At the r²SCAN level, Co5Pt4 (I4/mmm) shows a convex hull distance ΔE_hull of 61 meV/atom, a cohesion energy of 5.22 eV atom⁻¹, a N(EF) of 0.56 per eV per atom, an unrenormalized Sommerfeld coefficient γ0 of 11.79 mJ/(mol K²), a density of 15.13 g cm⁻³ and a formation energy with SOC of -0.065 eV atom⁻¹.
At the r²SCAN level, K3Mg2NaPb2 (Pm) shows a convex hull distance ΔE_hull of 31 meV/atom, a cohesion energy of 1.80 eV atom⁻¹, a N(EF) of 0.011 per eV per atom, an unrenormalized Sommerfeld coefficient γ0 of 0.24 mJ/(mol K²), a density of 3.30 g cm⁻³ and a formation energy with SOC of -0.232 eV atom⁻¹.
At the r²SCAN level, Ca2Ga3MgPd4 (P-4m2) shows a convex hull distance ΔE_hull of 16 meV/atom, a cohesion energy of 3.83 eV atom⁻¹, a N(EF) of 0.41 per eV per atom, an unrenormalized Sommerfeld coefficient γ0 of 9.6 mJ/(mol K²) and a density of 6.46 g cm⁻³.
According to r²SCAN, HfIn6Zr5 (Immm) has a convex hull distance ΔE_hull of 0.0 meV/atom, a cohesion energy of 4.51 eV atom⁻¹, a N(EF) of 0.59 per eV per atom, an unrenormalized Sommerfeld coefficient γ0 of 16.8 mJ/(mol K²), a density of 8.39 g cm⁻³ and a formation energy with SOC of -0.410 eV atom⁻¹.
At the r²SCAN level, Fe8Mg3Nb (R3m) shows a convex hull distance ΔE_hull of 106 meV/atom, a cohesion energy of 3.98 eV atom⁻¹, a N(EF) of 0.65 per eV per atom, an unrenormalized Sommerfeld coefficient γ0 of 18.5 mJ/(mol K²) and a density of 6.05 g cm⁻³.
At the r²SCAN level, Ga3SnY4 (Pmm2) shows a convex hull distance ΔE_hull of 10 meV/atom, a cohesion energy of 4.32 eV atom⁻¹, a N(EF) of 0.55 per eV per atom, an unrenormalized Sommerfeld coefficient γ0 of 10.32 mJ/(mol K²), a density of 5.72 g cm⁻³ and a formation energy with SOC of -0.792 eV atom⁻¹.
At the r²SCAN level, MgSn2Sr (P4/mmm) shows a convex hull distance ΔE_hull of 166 meV/atom, a cohesion energy of 2.88 eV atom⁻¹, a N(EF) of 0.38 per eV per atom, an unrenormalized Sommerfeld coefficient γ0 of 3.56 mJ/(mol K²), a density of 5.26 g cm⁻³ and a formation energy with SOC of -0.378 eV atom⁻¹.
At the r²SCAN level, Heusler Co2GaMn (Fm-3m) shows a convex hull distance ΔE_hull of 0.0 meV/atom, a cohesion energy of 4.10 eV atom⁻¹, a N(EF) of 0.60 per eV per atom, an unrenormalized Sommerfeld coefficient γ0 of 5.60 mJ/(mol K²) and a density of 8.80 g cm⁻³. As measured, Co2GaMn (Fm-3m) has a Sommerfeld coefficient of 12.2 mJ/(mol K²) (below 20 K, from the heat capacity, on a single crystal).